Q: What does PET-OMAD-S (machine-learned potential) give for chalcopyrite copper aluminum disulfide (+3% biaxial strain in the (110) plane) (remark: without LO-TO splitting)?
A: The top zone-centre optical mode is 412 cm⁻¹.
In experiments on unstrained CuAlS2 (I-42d), the highest zone-centre phonon is 446 cm⁻¹ (single crystal, 300 K, Raman scattering).

Task: estimate the PET-OMat-S (machine-learned potential) result for AgCu$_3$Si$_2$Se$_6$ (P1, No. 1).
Answer: formation energy per atom -0.26 eV per atom